First-principles data

When Heusler Mn2VAl (Fm-3m) is calculated with MS2, the spin magnetic moment of Mn is 1.51 μB and the spin magnetic moment of V is 1.00 μB. Experiment gives it an ordered moment of 1.5 μB (for Mn, give or take 0.3, by neutron diffraction) and an ordered moment of 0.9 μB (for V, by neutron diffraction).

We ran vdW-DF-cx on spinel manganese thiochromite and found that its spin magnetic moment of Mn is 3.78 μB and its spin magnetic moment of Cr is 2.51 μB. In the lab, it shows an ordered moment of 4.7 μB (for Mn, at 4.2 K, by neutron diffraction) and an ordered moment of 3 μB (for Cr, at 4.2 K, by neutron diffraction).

When Cs$_{2}$KMnF$_{6}$ (Fm$\bar{3}$m) is calculated with PBE+D3, the spin magnetic moment of Mn is 3.17 μB.

When manganese bismuth telluride (R$\bar{3}$m) is calculated with vdW-DF-cx, the spin magnetic moment of Mn is 4.21 μB. Measurements on Bi2MnTe4 (R-3m) find an ordered moment of 4.04 μB (for Mn, 10 K, neutron powder diffraction).

We ran revTPSS on NaMnF3 (Pnma) and found that its spin magnetic moment of Mn is 4.16 μB.